DFT results

| formula | symmetry | case | theory | result | experimental value |
|---|---|---|---|---|---|
| tetragonal Ho₂MgZrAs₄ | P4/mmm | - | a learned potential, at 300 K with vibrations, on a structure that the potential relaxed and DFT didn't | volume at 300 K with vibrations by a learned potential 22.37 Å³ per atom | - |
| rock-salt CaS | - | +1% uniaxial deformation along [001] | PBEsol | volume 22.5 Å³ per atom | unstrained CaS (Fm-3m): volume 23.03 Å³/atom (diffraction) |
| monoclinic InAg₇O₄ | C2/m | - | PBE | formation energy -0.15 eV per atom | - |
| Ba2ZrSnO6 | P4/mmm | - | r2SCAN | electron mass in the lightest direction 0.35 mₑ; electron mass in the heaviest direction 0.63 mₑ; density-of-states mass of the electrons 0.42 mₑ; electrons' distance to the next band at their edge 1.00 eV; electrons' least distance to the next band, among the states near their edge 0.88 eV; distance from the electrons' edge to the other spin's 0.00 eV | - |
| tetragonal Li₇Cu₄Si₄ | P4̄m2 | - | r2SCAN | volume 12.7 Å³ per atom | - |
| monoclinic NaSbBr₂F₂ | C2/c | - | r2SCAN | density 4.18 g/cm³; energy above competing phases 9 meV/atom; cohesive energy 3.21 eV/atom | - |
| half-Heusler LiAlSi | - | ε_biax = +2% in the (110) plane | PBEsol+D3(BJ) | lowest optical phonon at the zone centre (negative if imaginary) 340.6 cm⁻¹ | - |
| tetragonal Ba₂Mo₃RuP₄ | P4₂/mcm | - | PBE | density 6.25 g/cm³; cohesive energy 5.03 eV/atom; states at Fermi level 0.72 per eV per atom | - |
| cubic Ba | Fm3̄m | - | PBE | density of states within about 0.2 eV of the Fermi level 1.731 states/eV per atom; mean Fermi velocity 2.899 10⁵ m/s; shear modulus (Hill average) 4.04 GPa; Young's modulus (Hill average) 10.41 GPa; elastic constant C11 9.32 GPa; elastic constant C12 7.61 GPa | Ba (Im-3m): Young's modulus 12.65 GPa (polycrystal, 298 K); Ba (bcc, Im-3m): shear modulus 4.9 GPa |
| cubic Mg₃PbS₄ | Pm3̄m | - | PBEsol | bulk modulus 70 GPa | - |
| 2H-SnS₂ | - | ε_biax = +1% in the (0001) plane | LDA | lowest optical phonon at the zone centre (negative if imaginary) 200.6 cm⁻¹ | - |
| CuAl2 | P-62m | - | r2SCAN | formation energy -0.10 eV per atom | CuAl2 (I4/mcm): formation enthalpy -9.75 kcal/mol (298 K) |
| hexagonal Ti₅Sn | P6̄2m | - | r2SCAN | net magnetic moment 0.07 μB per atom | - |
| hexagonal MgBeSi | P6̄m2 | - | PBEsol | volume 15.2 Å³ per atom | - |
| MgIBr | P3m1 | - | r2SCAN+rVV10 | volume 30.4 Å³ per atom | - |
| monoclinic Rb₃(OH)₃·2H₂O | Pm | - | r2SCAN | density 3.01 g/cm³; energy above competing phases 10 meV/atom; cohesive energy 3.49 eV/atom | - |